By experiment, one obtains for TmAl3(BO3)4 (huntite, R32, hexagonal axes, 60 atoms per cell) a cell volume of 538.6 Å³.

Measurements on NpBe13 (Fm-3c, Z = 8) yield a cell volume of 1085 Å³.

Measurements on LaN (rocksalt (NaCl), Fm-3m, Z = 4) yield a cell volume of 148.3 Å³.

Measurements on C4NF2 (P212121, 56 atoms per cell, 100 K, diffraction) yield a cell volume of 743.4 Å³.

Measurements on Na3FeO3 (P21/c, 28 atoms per cell, diffraction) yield a cell volume of 384.5 Å³.

Measurements on EuTe (NaCl type, Fm-3m, 8 atoms per cell) yield a cell volume of 287.9 Å³.

By experiment, one obtains for Ni3S4 (Fd-3m, 56 atoms per cell, diffraction) a cell volume of 845.8 Å³.

By experiment, one obtains for Rb4Mo5H4Se2O23 (C2, 152 atoms per cell, 293 K, diffraction) a cell volume of 2324 Å³.

By experiment, one obtains for LaYbS3 (Cmcm, Z = 4) a cell volume of 471.6 Å³.

Measurements on K4In2Si8O21 (P21/c, Z = 2, 296 K, diffraction) yield a cell volume of 1013 Å³.

By experiment, one obtains for LiAlO2 (γ, P41212, 16 atoms per cell) a cell volume of 168.1 Å³.

By experiment, one obtains for CdAl2S4 (tI14 defect sphalerite superstructure, I-4, 14 atoms per cell) a cell volume of 319 Å³.